Simulation summary

Crystal & Space group & Case & Functional & Remark & Result & experiment \\
\hline
a-Ge$_{30}$Sb$_{10}$Se$_{60}$ & - & - & r2SCAN+rVV10 & a learned potential made the glass & average Born dynamical charge of germanium 2.40 e; average Born dynamical charge of antimony 2.86 e; average Born dynamical charge of selenium -1.64 e & - \\
C$_{30}$H$_{32}$N$_6$NiO$_4$P$_2$S$_4$ & P$\bar{1}$ & - & r2SCAN+rVV10 & - & average atomic basin volume of sulfur from Bader analysis 30.8 Å3 & - \\
CdBaH$_4$F$_8$ & F222 & - & SevenNet-0+D3(BJ) (machine-learned potential) & - & average volume per atom 12.6 Å3/atom & - \\
SrBaK$_2$Sb$_2$ & P$\bar{4}$m2 & - & DD-r2SCANH & - & theoretical bandgap energy 2.22 eV & - \\
SnGe2F8 & C2/m & - & r2SCAN+rVV10 and r2SCAN & - & hole–LO-phonon Fröhlich coupling α$_h$ 8.27; average ħω_LO 42 meV & - \\
IrB$_3$ & P$\bar{6}$m2 & - & r2SCAN meta-GGA & - & theoretical electronic band gap E$_g$ with SOC included 0.00 eV & - \\
InBiSe$_2$ & C2/m & - & r2SCAN+rVV10 & - & electron occupation of the 6s subshell per bismuth atom 1.9; Bi 6s-band center vs. E$_F$ (occupied states) -10.74 eV; electron occupation of the 6p subshell per bismuth atom 2.8; Bi 6p-band center vs. E$_F$ (occupied states) -2.70 eV; electron occupation of the 5s subshell per indium atom 1.0; In 5s-band center vs. E$_F$ (occupied states) -6.34 eV & - \\
W2Pb2S5Se3 & P3m1 & at 2 GPa & HSE06 hybrid DFT & - & DOS within ~0.4 eV of E$_F$ 0.250 states/eV per atom & - \\
silicon diselenide (SiSe$_2$) & P$\bar{4}$m2 & - & r2SCAN+rVV10 & - & effective mass of electrons 0.81 mₑ & - \\
Ac$_3$SbS$_6$ & Cmc2$_1$ & - & r2SCAN+rVV10 & - & zz component of the Sb electric-field-gradient tensor in its principal axis system -12.0 ×10²¹ V/m²; antimony electric field gradient (EFG) asymmetry parameter 0.52; magnitude of the Sb quadrupole coupling constant 157 MHz; highest-frequency Sb NQR line 45.0 MHz & - \\
Mn$_6$LuGe$_6$ & P6/mmm & - & r2SCAN meta-GGA & - & average volume per atom 14.3 Å3/atom & volume 14.62 Å³/atom (diffraction) \\
InPd$_4$Sc$_3$ & R$\bar{3}$m & - & r2SCAN meta-GGA & - & wavelength at the reflectance minimum 450 nm; dip reflectance 27 % & - \\